crystal & space group & case & functional & volume per atom [Å³ per atom] & observed \\
\hline
YPb3 & Pm-3m, #221 & - & LDA & 26.8 & volume 28.05 Å³/atom (diffraction) \\
LiSnSb & F-43m, #216 & - & LDA & 22.6 & - \\
CaNiO3 & R-3 & no spin & r2SCAN & 11.2 & - \\
CuRhTiO4 & Imma, #74 & - & r2SCAN & 10.8 & - \\
K5SbS4Cl2 & Amm2 & - & r2SCAN+rVV10 & 31.8 & - \\
MoW7 & Im-3m & - & rVV10 & 16.3 & - \\
Gd2Ir11B7 & Pm, #6 & - & r2SCAN & 12.8 & - \\
BaPtH6 & R-3m & - & r2SCAN+rVV10 & 11.8 & - \\
La3AlB & Pm-3m, #221 & - & r2SCAN & 30.0 & - \\
Ca2FeCrO5 & Ima2 & - & r2SCAN+U & 12.2 & - \\
wurtzite boron nitride & - & under 3 GPa & PET-MAD-S 1.6 (machine-learned potential) & 5.8 & BN (F-43m) at ambient pressure: volume 5.91 Å³/atom (diffraction) \\
Sn2ClF3 & Cmcm, #63 & - & r2SCAN+rVV10 & 19.9 & Sn2ClF3 (P212121): volume 20.39 Å³/atom (diffraction) \\
Ca3AsP & R-3, #148 & - & r2SCAN+rVV10 & 29.7 & - \\
silver & - & - & r2SCAN & 17.3 & volume 17.05 Å³/atom (293 K, diffraction) \\
TaFeGe & P4/nmm, #129 & - & r2SCAN & 14.7 & - \\
rock-salt sodium fluoride & - & +1.5% (111) biaxial strain & PBE & 13.2 & unstrained NaF (Fm-3m): volume 12.44 Å³/atom (303 K, diffraction) \\
LaSnPb2 & P4/mmm, #123 & - & PBEsol & 28.2 & - \\
Mn6Sb2Se3 & R3m & - & r2SCAN+rVV10 & 20.5 & - \\
cuprite (copper(I) oxide) & - & -1% (001) biaxial strain & rev-vdW-DF2 & 13.2 & unstrained Cu2O (Pn-3m): volume 12.96 Å³/atom (diffraction) \\
potassium cyanide & R3m, #160 & - & HSE06 & 20.1 & - \\
NaZrMnH6 & P4/nmm, #129 & - & r2SCAN & 8.6 & - \\
AcSbTe3Se & P4/nmm & - & r2SCAN+rVV10 & 30.9 & - \\
AlTi4N5 & R3m & - & r2SCAN & 9.7 & - \\
thallium(I) chloride & Fm-3m, #225 & - & WC & 31.7 & TlCl (Pm-3m): volume 29.68 Å³/atom (diffraction) \\